DFT results

Crystal; Symmetry; Case; Functional; Remark; Result; experiment
amorphous Si-N-O (40 at.% N and 20 at.% O, balance Si); -; hydrogen interstitial, mean over sites; HSE; "this method missed its lab check in oxides; a learned potential made the glass; only 1 of 12 sites gave a value"; "vertical level above valence band (charge +1 to 0) 4.59 eV; vertical level below conduction band (charge +1 to 0) 0.12 eV"; -
Mo2SeS3; P3m1; -; r²SCAN+rVV10 and r²SCAN; -; "hole Frohlich coupling 0.019; hole polaron binding 0.73 meV; hole polaron mass 0.82 m_e"; -
Ga3AlN3As; Pm; -; r²SCAN; -; formation energy -0.50 eV per atom; -
W2S3Se; R3m; R3m order with 5% unlike pairs; LDA; doubtful: it includes the strain energy of another functional's geometry; formation energy -0.94 eV per atom; -
AuLaSe; P4/nmm; -; r²SCAN+rVV10; -; states at the Fermi level 0.16 per eV per atom; -
Bi2CaF8; -; (100) film, about 8 Å thick (on the ordered crystal's own axes); GGA-PBEsol; -; "lattice constant a 5.572 Å; lattice constant b 11.09 Å; mean distance to the nearest neighbour 2.201 Å; height between the outermost atoms 8.094 Å"; -
Sr3Zn7Ga4; C2/m; -; r²SCAN; -; "absorption of a small sphere in water (400 to 700 nm) 15 μm²/μm³; absorption of a small sphere in water (700 to 1350 nm) 3.7 μm²/μm³"; -
WO2; Fm-3m; -; WC; -; volume 9.8 Å³ per atom; WO2 (P21/c): volume = 11.09 Å³/atom (diffraction)
TiHfSbSe6; P312; -; r²SCAN+rVV10; -; formation energy -0.88 eV per atom; -
SnPb7S8; P4/mmm; -; PET-OMat-S (machine-learned potential); -; bulk modulus 51 GPa; -
tetragonal Ti5Te4(110) deposited on NaCl-type NaH(100); -; -; r²SCAN+rVV10; this method failed a lab check: work of separation; work of separation 0.45 J/m²; -
Ni3Mg5O8; R-3m; -; r²SCAN+U; -; distance to the next valence band of its spin 0.00 eV; -
Au4Mg2Sr3; C2/m; -; r²SCAN; -; "colour CIELAB (L*) 85; colour CIELAB (a*) -5; colour CIELAB (b*) 6; colour CIELAB (C*) 8"; -
Sn3GeO8; Immm; oxygen self-interstitial, in the growth that favours it most; r²SCAN with HSE06 band edges; -; formation energy with Fermi level in mid gap 3.58 eV; -
Sc2CoZnC; P4/mmm; -; r²SCAN; -; bulk modulus 120 GPa; -
Ag2SnSiTe4; Fmm2; -; r²SCAN+rVV10; -; "mean phonon frequency (Ag) 73 cm-1; mean phonon frequency (Sn) 85 cm-1; mean phonon frequency (Si) 311 cm-1; mean phonon frequency (Te) 102 cm-1"; -
CuAuF5; P-1; -; GW (G₀W₀@r²SCAN); -; "quasiparticle weight at valence top 0.57; quasiparticle weight at conduction bottom 0.64"; -
AlFe5Mn2; I4/mmm; -; r²SCAN; -; "density 6.94 g/cm³; energy above competing phases 59 meV/atom; cohesive energy 4.22 eV/atom; states at Fermi level 0.40 per eV per atom"; -
TiAl3-type InPd3; I4/mmm; Pd 3d core level, reference: palladium, in space group 225; r²SCAN; -; "binding energy from the Fermi level 335.55 eV; binding energy shift 0.47 eV; initial state part of the shift -0.12 eV; screening part of the shift 0.60 eV"; -
YZr8; I4/mmm; -; r²SCAN; -; "absorption of a small sphere in water (400 to 700 nm) 16 μm²/μm³; absorption of a small sphere in water (700 to 1350 nm) 4.9 μm²/μm³"; -
Be2Ta3; P4/mbm; -; r²SCAN; -; resistivity times mean free path along worst axis 11.8 ×10⁻¹⁶ Ω m²; -
rhombohedral RbNdO2(10-14) grown on TiO2(110) (P4_2/mnm); -; -; r²SCAN+rVV10 with HSE06 band edges; 4f levels left out; "valence offset (film less substrate) 0.27 eV; conduction offset (film less substrate) 1.68 eV"; -
Ta3Bi7O18; P1; cobalt incorporated on the tantalum sublattice, site 1a at 0.19 0.84 0.19, in the growth that favours it most; r²SCAN with HSE06 band edges; further charges may be stable; formation energy with Fermi level in mid gap 0.30 eV; -
MnCuLa2PO2Te; P4/nmm; -; r²SCAN; -; "density 6.29 g/cm³; energy above competing phases 51 meV/atom; cohesive energy 5.44 eV/atom"; -